| Element | First ionization potential (eV) |
|---|---|
| iridium (Ir) | 8.97 |
| platinum (Pt) | 8.96 |
| gold (Au) | 9.23 |
| mercury (Hg) | 10.44 |
| thallium (Tl) | 6.11 |
| lead (Pb) | 7.42 |
| bismuth (Bi) | 7.29 |
| polonium (Po) | 8.42 |
| astatine (At) | 9.32 |
| radon (Rn) | 10.75 |